First-principles data

Within PBEsol, Co3 Pd1 in Imm2 is found to have a N(E) within ~0.2 eV of EF of 0.909 states/eV per atom, an average Fermi velocity of 3.362 10⁵ m/s, a spin polarisation near the Fermi level of -68.80 % and a maximum local spin moment of 1.738 μ_B. a-Zn0.8Ta0.2O1.3 on indium antimonide was studied in r²SCAN with hybrid band edges (remark: a learned potential made the glass; this method failed its lab check), where its CBO (Zn0.8Ta0.2O1.3 minus InSb) equals 1.442 eV and its VBO (barrier for holes from InSb into Zn0.8Ta0.2O1.3) equals 2.807 eV. Within SevenNet-l3i5 (machine-learned potential), Sr2CaGaN3 in P4/mmm is found to have an isotropic shear modulus μ (Hill approximation) of 27.11 GPa, a VRH Young's modulus of 70.88 GPa, a second-order elastic constant C11 of 116.7 GPa, a second-order elastic constant C12 of 34.68 GPa, a second-order elastic constant C13 of 52.28 GPa and a second-order elastic constant C33 of 61.22 GPa. half-Heusler ScNiBi was studied in HSE06, where its calculated Eg^dir equals 1.30 eV, its bandgap calculated with spin–orbit coupling (SOC) equals 0.19 eV and its calculated minimum vertical band gap in the presence of SOC equals 0.95 eV. Within r²SCAN+rVV10, Cl7 Hg1 Np2 in Cmmm is found to have a bandgap calculated with spin–orbit coupling (SOC) of 0.00 eV. Within r²SCAN+rVV10, Sc1 Te8 Zr4 in R-3m is found to have a G-modulus of 31.4 GPa, a Young's modulus (Y) of 77.4 GPa, a Poisson's ratio of 0.23, a theoretical density of 6.25 g/cc, a modulus of hydrostatic compression of 47.7 GPa and an A^U of 0.48. Within PBEsol + spin-orbit coupling, Au2 In3 Mg3 Rh1 in P-62m is found to have a resistivity ρ at 300 K of 18.0 μΩ-cm. Within HSE06, the (210) facet of ordered Ga0.25Al0.75As in P-43m (terminated by half a layer of Al over half a layer of As, Al (out of GaAl) and 2 As, from the bulk band edges) is found to have a surface ionization potential (IP) of 5.60 eV. Within r²SCAN+U, Sr3MnTiO7 in I4mm (at 600 K) is found to have a phononic part of the thermal conductivity of 3.3 W/m·K, a monoisotopic lattice thermal conductivity of 3.3 W/m·K, a lattice thermal conductivity κL for 100 nm grains of 2.9 W/m·K, a lattice thermal diffusivity αL of 1.1 mm²/s, a CV/V of 3.12 MJ/(m³ K) and a heat-capacity-weighted mean anharmonic linewidth relative to frequency (%) of 6.5. ordered Au2Ga0.5Al0.5 in P4/mmm was studied in r2SCAN, where its reflectance at 450 nm equals 60 %, its reflectance at 550 nm equals 68 %, its reflectance at 633 nm equals 69 % and its reflectance at 650 nm equals 69 %. O3 Rb2 Ti1 in Cmce was studied in r2SCAN, where its elastic constant C11 equals 85.9 GPa, its elastic constant C12 equals 16.9 GPa, its elastic constant C13 equals 16.6 GPa, its elastic constant C22 equals 58.4 GPa, its elastic constant C23 equals 20.5 GPa and its elastic constant C33 equals 62.9 GPa. Within r²SCAN+U+rVV10, Bi1 Cl6 Mn1 Na1 in P-31c is found to have a sodium electric field gradient (Vzz) of 0.028 ×10²¹ V/m², an EFG asymmetry (Na) of 0.00, a magnitude of CQ(Na) of 0.070 MHz, a max. NQR freq. (Na) of 0.035 MHz, a bismuth electric field gradient (Vzz) of 4.42 ×10²¹ V/m² and an EFG asymmetry (Bi) of 0.00. Within HSE06 + spin-orbit coupling, n-type carriers in ordered CdTe0.5Se0.5 in R3m is found to have a S (600 K, doping 1e+18 cm⁻³) of -303 μV/K and a S (600 K, doping 1e+19 cm⁻³) of -132 μV/K. SrPuO2(TeO3)2 in C2/m was studied in r²SCAN+rVV10, where its effective electron mass in the b direction equals 2.5 mₑ. Within r2SCAN, Sn1 Y1 Zn1 in P6_3/mmc is found to have a ħω_max of 26 meV. The (10-11) facet of C1 Hf1 In1 Nb1 in P-3m1 was studied in r2SCAN, where its E_surf equals 2.05 J m-2. Within HSE06, Cu on Mg's site in rock-salt MgSe in Fm-3m (remark: further charges may be stable) is found to have an ε(0/-) − Ev of 0.94 eV and an Ec − ε(0/-) of 1.72 eV. Within r2SCAN, Mn22AlC6 in Fm-3m is found to have a shortest Mn–C distance of 2.06 angstrom, a dNN(Mn–Mn) of 2.43 angstrom and a shortest Mn–Al distance of 2.57 angstrom. Al2 Ga1 Te3 in C2/m was studied in r²SCAN+rVV10, where its K/G equals 1.64, its vl equals 3.00 km/s, its shear-wave speed cs equals 1.74 km/s, its mean sound speed equals 1.93 km/s, its Debye temperature (ΘD) equals 183 K and its minimum lattice thermal conductivity equals 0.36 W/m·K. H4 S1 Sc2 in R-3m was studied in r2SCAN, where its solar absorptance of an opaque sample equals 71 %, its luminous transmittance of a 10 nm thick film equals 61 %, its energy width ΔE of the hyperbolic window equals 0.00 eV and its interband ε2 averaged over 800–2500 nm equals 4.8. Within r²SCAN+rVV10 with HSE06 band edges, a sulfur-on-tellurium antisite (STe) in Ga2 S2 Te1 in I4_1md (under the most favorable growth conditions for the defect) (remark: further charges may be stable) is found to have a defect formation energy ΔHD,q (q = +1, EF = EV) of 0.15 eV and a defect formation energy ΔHD,q (q = 0, EF = EV) of 0.27 eV. Within PET-OMAD-S (machine-learned potential), MgCdZnSe3 in R3m is found to have a ΔHf of -0.80 eV per atom. Within LDA, Al3 S4 in C2/m is found to have a N(E) within ~0.2 eV of EF of 0.182 states/eV per atom. CdAsBr in P21/m was studied in r²SCAN+rVV10, where its Br 4p PDOS per atom integrated over occupied states equals 5.6 and its occupied Br 4p band center relative to the valence band maximum equals -3.06 eV. Cu2 Mo1 Se4 in I-42m was studied in rev-vdW-DF2 (remark: without LO-TO splitting), where its top zone-centre optical mode equals 326 cm⁻¹. Within r²SCAN+rVV10, S3 V1 in P2_1/m (evaluated at temperature T = 300 K) is found to have a frequency below which phonons contribute 50% of κL of 77 cm⁻¹ and a frequency below which phonons contribute 90% of κL of 165 cm⁻¹. Cd1 Cr1 O10 Si4 in P4/ncc was studied in HSE06, where its bulk modulus B0 equals 114 GPa. ordered SnS1.75Se0.25 in Cm was studied in r²SCAN+D3(BJ), where its ΔHf equals -0.57 eV per atom. Within r2SCAN, ordered In0.5GaAl0.5S3 in C2/c is found to have a hull distance of 43 meV per atom, a cohesive energy of 3.81 eV per atom and a theoretical density of 3.86 g/cc. Ga1 P1 Si1 Sr2 in P2_1/m was studied in r²SCAN+rVV10, where its mean Sr on-site force constant equals 71 N/m, its mean Ga on-site force constant equals 125 N/m, its mean Si on-site force constant equals 87 N/m and its mean P on-site force constant equals 130 N/m. Al1 O8 Te2 V1 in P2_1/c was studied in r²SCAN+D3, where its atomic volume equals 12.7 A^3/atom. In experiments on it, the volume is 13.05 Å³/atom (298 K, diffraction). Within r²SCAN+rVV10, In4 Mn1 S8 Zn1 in Cm is found to have a Zn 3d PDOS per atom integrated over occupied states of 10, an occupied Zn 3d band center relative to the valence band maximum of -6.39 eV, a Mn 3d PDOS per atom integrated over occupied states of 5.3, an occupied Mn 3d band center relative to the valence band maximum of -2.58 eV, an In 5s PDOS per atom integrated over occupied states of 0.9 and an occupied In 5s band center relative to the valence band maximum of -7.03 eV.